[r2SCAN] Ba8HfTi7O24 in I4mm: bulk modulus = 124 GPa
[r2SCAN] Ga2 Ge2 O7 in C2/m: bulk modulus = 173 GPa
[r²SCAN+rVV10] Pb1 Sn3 Te4 in Pm-3m: bulk modulus = 46 GPa
[r2SCAN] zabuyelite (Li₂CO₃): bulk modulus = 60 GPa, shear modulus = 27 GPa, Young's modulus = 71 GPa [measured: bulk modulus = 31.5 GPa (powder, high-pressure neutron diffraction)]